DFT results

single-layer MoSi2N4 supported on 1T-TaS2 was studied in r2SCAN+rVV10 with HSE06 band edges (remark: this method failed a lab check: a barrier's change between two contacts, against spectra), where its electron injection barrier equals 1.57 eV and its hole injection barrier equals 0.811 eV.
Within r2SCAN, tetragonal YNiRhSi2 (I-4m2, tetragonal) is found to have a bulk modulus B of 153 GPa.
TaVAl (Amm2) was studied in r2SCAN, where its Ta-5d N(E_F) per eV per Ta atom equals 0.73, its V-3d N(E_F) per eV per V atom equals 0.87 and its Al-3p N(E_F) per eV per Al atom equals 0.17.
monoclinic BaSrScNbO6 (Cm, monoclinic) (biaxial ε_∥ = +1%, (001) plane) was studied in r2SCAN+D3(BJ)-ATM (remark: without LO-TO splitting), where its highest-frequency Γ mode without LO–TO splitting equals 804 cm^-1.
trigonal CaAlIrO6 (P-31c, trigonal) was studied in r2SCAN, where its magnitude of the Ir spin magnetic moment with spin-orbit coupling equals 0.59 μB.
Within LDA (VWN), tetragonal ordered Sc0.2Al0.8N (I-4m2, tetragonal) (-2.25% uniaxial strain parallel to [100]) is found to have a computed band-gap energy of 2.41 eV. When Sc0.2Al0.8N (alloy, P63mc) is measured, the band gap is 5.0 eV (film, absorption edge from spectroscopic ellipsometry).
Within r2SCAN+rVV10, monoclinic C3H5N5 (P21/c, monoclinic) is found to have a closest H–N contact distance of 1.01 angstrom, a closest C–H contact distance of 1.09 angstrom and a closest C–N contact distance of 1.32 angstrom.
Within r2SCAN, cubic Rb2Sr2(CO3)3 (I213, cubic) is found to have an ion-clamped dielectric constant of 2.52, an ionic contribution to the dielectric constant of 5.17, a refr. index of 1.59, a refractive index anisotropy (Δn) of 0.000, a normal-incidence reflectivity from ε_∞ of 0.052 and an electronic polarizability volume of 19.1 Å³ per formula unit.
tetragonal Rh8Sn (I4/mmm, tetragonal) was studied in AM05, where its density of states within about 0.2 eV of the Fermi energy equals 1.612 states/eV per atom.
Within r2SCAN with HSE06 band edges, the point defect N_Zn in wurtsalt ZnZrN2 is found to have a zero-phonon line for hole capture in charge state +2 of 1.72 eV, a relaxation energy for hole capture in charge state +2 of 1.36 eV, a mean phonon energy of the q → q + 1 hole-capture transition with q = +2 of 66 meV and a lower limit of the Huang-Rhys parameter for hole capture at q = +2 of 20.5.
tetragonal FeIr3Al2 (P4/mmm, tetragonal) was studied in r2SCAN, where its enthalpy of formation equals -0.75 eV per atom.
Within r2SCAN, rhombohedral ZnGaAsS (R3m, rhombohedral) is found to have a Fröhlich α (electrons) of 0.237, an electron polaron binding energy E_p of 9.0 meV, a polaronic electron mass of 0.14 mₑ, a valence-band Fröhlich constant of 0.428, a binding energy of the hole polaron of 16 meV and a hole polaron effective mass of 0.45 mₑ.
The point defect Co_Ge in monoclinic ordered CdGeAs1.5P0.5 (C2, monoclinic) was studied in HSE06, where its transition level ε(−/2−) measured from the VBM equals 0.34 eV and its transition level ε(−/2−) measured down from the CBM equals 0.47 eV.
Within HSE06 + SOC, hole carriers in triclinic Na2UW2O10 (P-1, triclinic) (remark: The holes are so heavy that they may hop rather than move in bands, which the calculation assumes) is found to have a Seebeck coefficient (1e+18 cm⁻³ doping, 900 K) of 769 μV K⁻¹, a Seebeck coefficient (1e+19 cm⁻³ doping, 900 K) of 570 μV K⁻¹, a Seebeck coefficient (1e+20 cm⁻³ doping, 900 K) of 372 μV K⁻¹ and a Seebeck coefficient (1e+21 cm⁻³ doping, 900 K) of 174 μV K⁻¹.
Within r2SCAN with independent particles and HSE06's gap, tetragonal ordered BeGe0.5Si0.5N2 (I-4, tetragonal) is found to have a V_d of 47.9, a polarization anisotropy of the absorption onset of 0.14 eV, an ion-clamped dielectric constant within the independent-particle approximation (IPA) of 4.42, a photovoltaic efficiency limit for an absorber thickness of 500 nm of 0.0 % and a linear absorption coefficient at a wavelength of 589 nm of 0.00 per μm.
Within r2SCAN+U+rVV10 shifted to the HSE06 gap, RbLiFeBr4 (I-4) is found to have an index of refraction at 589 nm for light polarized perpendicular to the c-axis of 1.72 and a refractive index n_c at 589 nm of 1.64.
tetragonal MgAg2Au9 (P4/mmm, tetragonal) was studied in r2SCAN, where its Ag-4d N(E_F) per eV per Ag atom equals 0.031 and its Au-5d N(E_F) per eV per Au atom equals 0.087.
Within HSE03, orthorhombic hafnium triselenide (Cmcm, orthorhombic) (+1% equibiaxial strain in (010), other strain components zero) is found to have a computed E_g^dir of 1.089 eV.
The (10-14) surface of rhombohedral YZr4Ru5 (R-3m, rhombohedral) was studied in r2SCAN, where its work function equals 3.65 eV.
Ti2BC (Cmcm) was studied in r2SCAN, where its bare intraband plasma frequency ħω_p equals 3.77 eV, its minimum unscreened ħω_p over polarizations equals 3.08 eV, its lowest-energy plasmon equals 11.95 eV, its solar absorptance of an opaque sample equals 50 %, its visible light transmittance of a 10 nm film equals 23 % and its width of the hyperbolic region equals 0.00 eV.
Within r2SCAN + SOC, trigonal Cs2Sc2Sb2O7 (P-3m1, trigonal) is found to have a spin splitting ΔE_VB of 0.00 meV, a valence-band spin-splitting constant of 0.00 eV Å, a spin-splitting energy ΔE (CB) of 0.00 meV and a spin-splitting parameter α of the conduction band of 0.00 eV Å.
amorphous indium germanium silicon oxide (In0.5Ge0.3Si0.2O1.75) was studied in r2SCAN+rVV10 (remark: a learned potential made the glass; this method failed its lab check; its conductivities tend to be low), where its vibrational thermal conductivity at 600 K in the Allen–Feldman model equals 0.711 W/(m·K).
Within r2SCAN, YbAl2Se4 (Cccm) is found to have a Bader volume averaged over Yb sites of 18.6 Å³, a Bader volume averaged over Al sites of 6.0 Å³ and a Bader volume averaged over Se sites of 35.8 Å³.
Ba3SbO (Pm-3m) was studied in r2SCAN+rVV10, where its electric field gradient V_zz at Ba equals -17.1 ×10²¹ V/m², its barium electric field gradient (EFG) asymmetry parameter equals 0.00, its absolute value of the nuclear quadrupole coupling constant of barium equals 97.5 MHz, its highest pure quadrupole resonance frequency of barium equals 48.8 MHz, its electric field gradient V_zz at Sb equals 0.00 ×10²¹ V/m² and its electric field gradient V_zz at O equals 0.00 ×10²¹ V/m².
Within r2SCAN, orthorhombic Hf2Co2Cu (Immm, orthorhombic) is found to have an electric field gradient V_zz at Hf of -7.69 ×10²¹ V/m², a hafnium electric field gradient (EFG) asymmetry parameter of 0.58, an absolute value of the nuclear quadrupole coupling constant of hafnium of 627 MHz, a highest pure quadrupole resonance frequency of hafnium of 130 MHz, an electric field gradient V_zz at Co of -0.21 ×10²¹ V/m² and a cobalt electric field gradient (EFG) asymmetry parameter of 0.78.
Within PET-OMat-S (machine-learned potential), cubic potassium hexachlorostannate is found to have a bulk modulus B of 11 GPa. As measured, it has a bulk modulus of 14.3 GPa.
Within r2SCAN, triclinic ordered CuAlSeTe0.5S0.5 (P1, triclinic) is found to have a m_e* of 0.21 mₑ.
Within r2SCAN, cubic TiTa3 (Fm-3m, cubic) is found to have a bulk modulus B of 169 GPa.
trigonal Cs3PbMn2Br9 (P-3m1, trigonal) was studied in r2SCAN+U+rVV10, where its maximum sphere-projected spin moment equals 4.52 μB.
Within r2SCAN, YMg4Pd2 (P42/mnm) is found to have an ε″ (interband, 0.5 eV) of 120, an ε″ (interband, 0.75 eV) of 82, an ε″ (interband, 1 eV) of 48, an ε″ (interband, 1.25 eV) of 29, an ε″ (interband, 1.5 eV) of 18 and an ε″ (interband, 2 eV) of 10.
Within r2SCAN with HSE06 band edges, H on O's site in ZnInGaO4 (R3m) (site 3a at 0 0 0.36) (remark: further charges may be stable) is found to have a transition level ε(+/0) measured down from the CBM of 0.03 eV.
Within r2SCAN, hexagonal CaZnSn (P63mc, hexagonal) is found to have a 450 nm reflectance of 64 %, a 550 nm reflectance of 69 %, a 633 nm reflectance of 57 % and a 650 nm reflectance of 56 %.